Computed values

Formula & Space group & Case & Theory & Remark & Highest zone-center phonon frequency [cm⁻¹] & lab value \\
\hline
ZrCdCs$_{2}$O$_{4}$ & I$\bar{4}$, No. 82 & - & r²SCAN & without LO-TO splitting & 744 & - \\
h-boron nitride & P6$_{3}$/mmc, No. 194 & shear strain of +4.5% between the [1$\bar{1}$00] and [0001] directions & rVV10 & doubtful: the differences between the cells may be largely numerical noise or rounding; without LO-TO splitting & 1324 & unstrained BN (hexagonal, AA' stacking, P63/mmc): highest zone-centre phonon 1366 cm⁻¹ (Raman spectroscopy) \\
AlIn$_{2}$As$_{2}$Sb & P3m1, No. 156 & - & MACE-MPA-0 (machine-learned potential) & without LO-TO splitting & 286 & - \\
ordered ScZn$_{2}$Al$_{0.5}$Ga$_{1.5}$ & C222, No. 21 & with the lattice vectors of Y$_{2}$Zn$_{4}$AlGa$_{3}$ & r²SCAN & without LO-TO splitting & 293 & - \\